DFT results

r²SCAN+rVV10 gives the lead bismuth indium chloride PbBiInCl6 (P-31c, No. 163) an energy of formation of -1.21 eV/atom.
SevenNet-l3i5 (machine-learned potential) predicts that Zr2TiZn3 intermetallic (P4/mmm, No. 123) (remark: doubtful: it relaxed to a cell whose proportions differ from the given one's by over 8%) has an energy of formation of -0.25 eV/atom.
r²SCAN+rVV10 predicts that Sr2OI2 (Ibam, No. 72) has an energy of formation of -2.42 eV/atom.
r²SCAN gives Sr3In2O6 (R-3c) an energy of formation of -2.48 eV/atom.
HSE06 gives the barium sodium gold oxide Ba2NaAuO4 (P4/mmm, No. 123) an energy of formation of -1.76 eV/atom.
r²SCAN predicts that TiPo (P63/mmc) has an energy of formation of -0.39 eV/atom.
Experiment gives SiSe2 (Ibam) a formation enthalpy of -180 kJ/mol, or -0.61 eV/atom (298 K, thermochemical tables). rev-vdW-DF2 predicts that silicon diselenide (SiSe2) (I-42d, No. 122) has an energy of formation of -0.39 eV/atom.
r²SCAN+U gives GeVO4 (I4_1md, No. 109) an energy of formation of -2.20 eV/atom.
HSE06 predicts that Ni2PtPd intermetallic (P4/mmm, No. 123) has an energy of formation of -0.29 eV/atom.
PET-OMat-S (machine-learned potential) gives Sn2BiSbTe5 (Cmc2_1, No. 36) an energy of formation of -0.15 eV/atom.
r²SCAN gives Ag6ReF12 (R-3) an energy of formation of -1.56 eV/atom.
In experiments on LiNbO3 (hexagonal, R3c), the formation enthalpy is -2.8299 eV/atom (298 K). r²SCAN gives lithium niobate (LiNbO3) (P2_1/c, No. 14) an energy of formation of -2.77 eV/atom.